DFT results

r²SCAN run on CaMg3Ag4 [P4/mmm] finished: energy above the ground-state hull = 42 meV/atom, cohesive energy Ec = 2.53 eV/atom, total DOS at the Fermi energy = 0.35 per eV per atom, band-structure Sommerfeld coefficient γ_band = 6.64 mJ/(mol K²), D_calc = 5.68 g/cc
r²SCAN run on Fe3Pd5 [Cmmm] finished: vib. entropy (50 K) = 26.4 J/(mol K), vib. entropy (100 K) = 93.6 J/(mol K), vib. entropy (200 K) = 204.8 J/(mol K), vib. entropy (298 K) = 278.4 J/(mol K), vib. entropy (600 K) = 414.4 J/(mol K), vib. entropy (1000 K) = 516.0 J/(mol K)
r²SCAN run on CaAl2O4 (calcium monoaluminate) [P21/m] finished: V(300 K) = 10.46 Å3/atom, crystal density (300 K) = 3.58 g/cc, bulk modulus K0 in the static approximation = 168 GPa, modulus of hydrostatic compression at a temperature of 0 K = 162 GPa, modulus of hydrostatic compression at a temperature of 300 K = 160 GPa, heat capacity Cp at 300 K = 121.8 J/(mol K) [experimental value: CaAl2O4 (P21/c): volume = 12.73 Å³/atom (diffraction), heat capacity = 120.8 J/(mol K) (298.15 K); CaAl2O4 (monoclinic, P21/c): density = 2.89 g/cm³]
r²SCAN run on TiV6Mn2 [C2/m] finished: energy above the ground-state hull = 38 meV/atom, cohesive energy Ec = 4.42 eV/atom, total DOS at the Fermi energy = 0.92 per eV per atom, band-structure Sommerfeld coefficient γ_band = 19.44 mJ/(mol K²), D_calc = 6.66 g/cc
PBEsol+DMFT run on CoNi2B(110) surface [Cmcm], 5.2 Å slab finished: γel = 39.856 mJ/(mol K²)
r²SCAN run on PdCu2Au6 [C2/m] finished: energy above the ground-state hull = 7 meV/atom, cohesive energy Ec = 3.67 eV/atom, total DOS at the Fermi energy = 0.30 per eV per atom, band-structure Sommerfeld coefficient γ_band = 6.39 mJ/(mol K²), D_calc = 16.4 g/cc, SOC-corrected formation energy = -0.072 eV/atom
r²SCAN+DMFT at 600 K with a fixed double counting run on ScCoSn [Pnma] finished: DMFT magnetic-ion character of the band-edge states (lesser of the two edge values, 0 if there is no gap or a broad band defines it) = 0.00 %, electronic heat capacity coefficient by DMFT = 4.83 mJ/(mol K²)
r²SCAN run on PtCu4Zn3 [Pmma] finished: energy above the ground-state hull = 57 meV/atom, cohesive energy Ec = 3.39 eV/atom, total DOS at the Fermi energy = 0.28 per eV per atom, band-structure Sommerfeld coefficient γ_band = 5.36 mJ/(mol K²), D_calc = 10.52 g/cc, SOC-corrected formation energy = -0.174 eV/atom
r²SCAN run on Mg4AgZn [I422] finished: vib. entropy (50 K) = 20.4 J/(mol K), vib. entropy (100 K) = 68.4 J/(mol K), vib. entropy (200 K) = 148.8 J/(mol K), vib. entropy (298 K) = 204.0 J/(mol K), vib. entropy (600 K) = 305.4 J/(mol K), vib. entropy (1000 K) = 381.0 J/(mol K)
r²SCAN run on BaCa5Zn4 [P4/mmm] finished: energy above the ground-state hull = 32 meV/atom, cohesive energy Ec = 2.00 eV/atom, total DOS at the Fermi energy = 0.71 per eV per atom, band-structure Sommerfeld coefficient γ_band = 16.7 mJ/(mol K²), D_calc = 3.40 g/cc
PET-OMAD-S (machine-learned potential) run on Ga4C2SSe [I-4] finished: lowest zone-centre optic mode frequency (negative when imaginary) = 104.1 1/cm, average linear thermal expansion coefficient at 300 K = 6.851 ppm/°C, average Grüneisen parameter at 300 K = 0.999, Cp(300 K) = 163.92 J/(mol K), entropy (298.15 K) = 192.40 J/(mol K)
PBEsol+DMFT run on Ti2Ag [I4/mmm] finished: γel = 4.863 mJ/(mol K²)
r²SCAN run on LaMn3Si2 [C2/m] finished: energy above the ground-state hull = 38 meV/atom, cohesive energy Ec = 4.31 eV/atom, total DOS at the Fermi energy = 0.67 per eV per atom, band-structure Sommerfeld coefficient γ_band = 9.48 mJ/(mol K²), D_calc = 5.52 g/cc
r²SCAN run on YMgIr4 [F-43m] finished: energy above the ground-state hull = 16 meV/atom, cohesive energy Ec = 6.31 eV/atom, total DOS at the Fermi energy = 0.88 per eV per atom, band-structure Sommerfeld coefficient γ_band = 12.42 mJ/(mol K²), D_calc = 14.26 g/cc, SOC-corrected formation energy = -0.600 eV/atom
PBEsol+DMFT run on L12 Fe3Ga, ε_[111] = -1.5%, uniaxial finished: γel = 103.28 mJ/(mol K²)
r²SCAN+rVV10 run on Mg2Ga2Te2S3 [P-3m1] finished: CV at 50 K = 61.2 J/(mol K), CV at 100 K = 132.3 J/(mol K), CV at 200 K = 189.9 J/(mol K), CV at 298 K = 207.0 J/(mol K), CV at 600 K = 219.6 J/(mol K), CV at 1000 K = 223.2 J/(mol K)
a learned potential, harmonic, at constant volume, without any electrons' part, on a structure that the potential relaxed and DFT didn't run on NaAuGe2Cl6 [Pa-3] finished: harmonic heat capacity at 298 K by a learned potential = 232 J/(mol K)
r²SCAN, harmonic, at constant volume run on Ag3Al [P63/mmc] finished: molar heat capacity at constant volume at 298 K (harmonic, r²SCAN) = 96.4 J/(mol K) [experimental value: Ag3Al (P4332): heat capacity = 102 J/(mol K) (288 to 373 K)]
r²SCAN run on AuAsSe [P1] finished: energy above the ground-state hull = 107 meV/atom, cohesive energy Ec = 2.96 eV/atom, total DOS at the Fermi energy = 0.22 per eV per atom, band-structure Sommerfeld coefficient γ_band = 1.53 mJ/(mol K²), D_calc = 8.57 g/cc, SOC-corrected formation energy = -0.022 eV/atom
r²SCAN run on Sr2ScAlO5 [Cmc21] finished: CV at 50 K = 24.3 J/(mol K), CV at 100 K = 71.1 J/(mol K), CV at 200 K = 139.5 J/(mol K), CV at 298 K = 174.6 J/(mol K), CV at 600 K = 208.8 J/(mol K), CV at 1000 K = 218.7 J/(mol K)
r²SCAN run on SrZn2As2 [P-3m1] finished: CV at 50 K = 45.5 J/(mol K), CV at 100 K = 90.0 J/(mol K), CV at 200 K = 114.0 J/(mol K), CV at 298 K = 119.5 J/(mol K), CV at 600 K = 123.5 J/(mol K), CV at 1000 K = 124.5 J/(mol K)
r²SCAN run on ZrTaFe2 [P4/mmm] finished: energy above the ground-state hull = 116 meV/atom, cohesive energy Ec = 5.78 eV/atom, total DOS at the Fermi energy = 0.67 per eV per atom, band-structure Sommerfeld coefficient γ_band = 6.36 mJ/(mol K²), D_calc = 10.48 g/cc, SOC-corrected formation energy = -0.044 eV/atom
r²SCAN run on Lu2ReB6 [Pbam] finished: energy above the ground-state hull = 0.0 meV/atom, cohesive energy Ec = 6.67 eV/atom, total DOS at the Fermi energy = 0.19 per eV per atom, band-structure Sommerfeld coefficient γ_band = 3.96 mJ/(mol K²), D_calc = 10.79 g/cc, SOC-corrected formation energy = -0.742 eV/atom
r²SCAN run on Sc7As2Te2 [Imm2] finished: energy above the ground-state hull = 59 meV/atom, cohesive energy Ec = 4.56 eV/atom, total DOS at the Fermi energy = 0.49 per eV per atom, band-structure Sommerfeld coefficient γ_band = 12.9 mJ/(mol K²), D_calc = 4.92 g/cc, SOC-corrected formation energy = -1.062 eV/atom